vdW-DF-cx run on CaMg₄SnSb₂ (space group R3̄m) finished: density = 3.82 g/cc, energy relative to the most stable decomposition products = 3 meV atom⁻¹
r²SCAN run on LiRh₆As₄ (space group P6̄m2) finished: density = 9.27 g/cc, energy relative to the most stable decomposition products = -10 meV atom⁻¹, cohesive energy per atom = 4.74 eV atom⁻¹, Fermi-level density of states = 0.44 per eV per atom
GGA-PBE run on cubic perovskite CsCdF3 (space group Pm-3m) (remark: doubtful) finished: reciprocal of the direction-averaged inverse hole effective mass = 1.186 m₀
r²SCAN run on Te (space group Pm-3m), (111) surface, 14.5 Å film (remark: doubtful) finished: mean density of states in a window of roughly ±0.2 eV centred on E_F = 0.529 states/eV per atom
r²SCAN+rVV10 run on Li2Ca(CO3)2 (space group R-3) finished: magnetic moment = 0.00 Bohr magnetons per atom
HSE06 defect energies in mass-action equilibrium run on CuScO₂ containing 10^19.7 Ca atoms/cm³, grown at 1000 °C, anion richness 0.8 (0 = anion-poor, 1 = anion-rich) and copper share 0.5 finished: log₁₀ of the hole density in cm⁻³ = 18.74
PBEsol, quasi-harmonic to first order run on Ti4VSi3 (space group I4/mcm) finished: direction-averaged linear CTE at 300 K from PBEsol = 7.6 ppm/K, PBEsol mean coefficient of linear thermal expansion (CLTE) between 300 and 1000 K = 8.6 ppm/K, thermodynamic Gruneisen parameter γ_th from PBEsol at T = 300 K = 1.43, a-axis thermal expansion coefficient at 300 K (PBEsol) = 6.4 ppm/K, α_b (300 K, PBEsol) = 6.4 ppm/K, axial thermal expansivity in the c direction at 300 K from DFT-PBEsol = 10.1 ppm/K
PET-OMAD-S (machine-learned potential) run on TiW₂ (space group I4/mmm) finished: elastic stiffness constant C44 = 63.29 GPa, ν_VRH = 0.357, polycrystalline longitudinal elastic wave velocity v_l = 4.478 km/s, transverse sound velocity v_t of the polycrystalline aggregate = 2.109 km/s, Debye temperature Θ_D from the average sound velocity = 282.4 K
GGA-PBEsol run on AlB2-type TiB₂ finished: lowest zone-center optical phonon frequency (negative if imaginary) = 526.1 cm^-1
HSE run on NbV₃O₈ (space group Cm), spins alternating (010) planes finished: magnetic moment = 0.00 Bohr magnetons per atom
r²SCAN run on Sr₂PbO₂(SO₄) (space group Cmc2₁) finished: magnetic moment = 0.00 Bohr magnetons per atom
GGA-PBEsol run on MgBe₂N₂ (space group P3̄m1), +0.5% uniaxial strain along [0001] finished: average volume per atom = 7.7 Å^3/atom [experiment: unstrained MgBe2N2 (P-3m1): volume 7.70 Å³/atom (diffraction)]
PET-OMAD-S (machine-learned potential) run on LaPb₃ (space group Pm3̄m), at 4 GPa finished: average volume per atom = 27.4 Å^3/atom [experiment: LaPb3 (Pm-3m) at ambient pressure: volume 30.16 Å³/atom (diffraction)]
r²SCAN run on Mg₂GaSbO₆ (space group R3) finished: density = 5.38 g/cc, energy relative to the most stable decomposition products = 26 meV atom⁻¹, cohesive energy per atom = 4.87 eV atom⁻¹
GGA-PBEsol run on Ga3AlSb4 (space group P-43m) finished: lowest zone-center optical phonon frequency (negative if imaginary) = 48.60 cm^-1, average κ_L at 300 K = 30.99 W/(m K), mean κ_lat of the monoisotopic crystal at T = 300 K = 31.77 W/(m K)
GGA-PBEsol run on Hf₂TiC₃ (space group P3̄m1) finished: lowest zone-center optical phonon frequency (negative if imaginary) = 125.7 cm^-1, phonon-limited in-plane resistivity ρ_ab at 300 K = 15.24 uOhm cm, phonon-limited electrical resistivity ρ_c at 300 K = 13.61 uOhm cm, total EPC strength λ = 0.212, average distance an electron travels between collisions at 300 K = 20.36 nm
r²SCAN+rVV10 run on TaRuRhAl (space group P4mm) (remark: doubtful: it includes the strain energy of another functional's geometry) finished: E_f = -0.72 eV atom⁻¹
r²SCAN run on Rb₂HfF₆ (space group Cmcm) finished: density = 5.46 g/cc, energy relative to the most stable decomposition products = 5 meV atom⁻¹, cohesive energy per atom = 5.15 eV atom⁻¹
HSE run on TlS (space group R3̄m) finished: computed band-gap energy = 0.00 eV [experiment: optical gap 1.0 eV (TlS II, α-NaFeO2 type, 298 K, metastable high-pressure phase, measured at ambient pressure; approximate, ±0.1 eV, optical absorption)]
HSE run on half-Heusler TiPtGe finished: computed direct band gap = 2.630 eV
r²SCAN run on L10 PtZn (space group P4/mmm) finished: average volume per atom = 14.2 Å^3/atom [experiment: volume 14.40 Å³/atom (diffraction)]
r²SCAN run on CaLa₂ZrO₆ (space group R3) finished: r2SCAN electronic dielectric constant = 4.20
GGA-PBEsol run on TaRuCo₂ (space group P4/mmm) finished: mean density of states in a window of roughly ±0.2 eV centred on E_F = 1.012 states/eV per atom, mean magnitude of the group velocity on the Fermi surface = 3.288 10⁵ m/s, Voigt–Reuss–Hill shear modulus = 141.8 GPa, isotropic Young's modulus in the Voigt–Reuss–Hill (VRH) scheme = 364.4 GPa, elastic stiffness constant C11 = 403.9 GPa, elastic stiffness constant C12 = 253.8 GPa
r²SCAN+rVV10 run on CsHgScI6 (space group R3) finished: density = 4.78 g/cc, energy relative to the most stable decomposition products = 118 meV atom⁻¹, cohesive energy per atom = 2.66 eV atom⁻¹
PET-OMAD-S (machine-learned potential) run on MgZnO2 (space group R-3m) (remark: without LO-TO splitting) finished: highest Γ-point phonon frequency = 535 cm^-1
PET-OMat, quasi-harmonic to first order (on a structure that the potential relaxed and DFT didn't) run on FeRuO₄ (space group Cmmm) finished: orientationally averaged coefficient of linear thermal expansion α at 300 K from a machine-learned interatomic potential = 6.3 ppm/K, linear thermal expansivity α averaged over 300–1000 K with a machine-learned force field = 7.9 ppm/K, average Grüneisen parameter at 300 K from a machine-learning potential = 1.14, a-axis CTE at 300 K (MLIP) = 16.3 ppm/K, MLIP-predicted axial thermal expansion coefficient α_b at 300 K = 6.7 ppm/K, linear thermal expansion coefficient α_c at 300 K calculated with a machine learning interatomic potential = -3.9 ppm/K
r²SCAN run on Nb₃Ge₂ (space group P4/mbm) finished: E_f = -0.50 eV atom⁻¹
r²SCAN+U+rVV10 run on KVWCl₆ (space group P6̄) finished: density = 3.22 g/cc, energy relative to the most stable decomposition products = 44 meV atom⁻¹
AM05 run on fcc Ir (space group Fm3̄m), +2.4% uniaxial strain along [001] finished: ab-plane ρ × λ = 3.800 10⁻¹⁶ Ω m², product of resistivity and electron mean free path along the c direction = 3.564 10⁻¹⁶ Ω m²
r²SCAN+U run on Sr₂CoMnO₆ (space group I4/mmm) finished: maximum atomic magnetic moment μ_max = 2.75 Bohr magnetons, μ_0M = 0.71 T, absolute DOS spin polarization at E_F = 36 %, energy gain of the FM state over the most stable alternative spin configuration = 32 meV per magnetic atom
r²SCAN run on L21 TbPd₂In finished: density = 10.47 g/cc, energy relative to the most stable decomposition products = 15 meV atom⁻¹, Fermi-level density of states = 0.49 per eV per atom
r²SCAN run on Mg(BF₄)I (space group P4₂/mbc) finished: E_f = -2.81 eV atom⁻¹